compound & space group & theory & calculated direct gap E$_{g}$^dir [eV] & calculated electronic band gap E$_{g}$ with SOC included [eV] & calculated smallest same-k valence-to-conduction gap with SOC [eV] & experiment \\
\hline
TiSe$_{2}$ (titanium diselenide) & P$\bar{3}$c1 & hybrid DFT (HSE06) & 0.24 & 0.13 & 0.14 & TiSe2 (P-3c1): band gap 0.15 eV (film, 1 layer, 10 K, ARPES) \\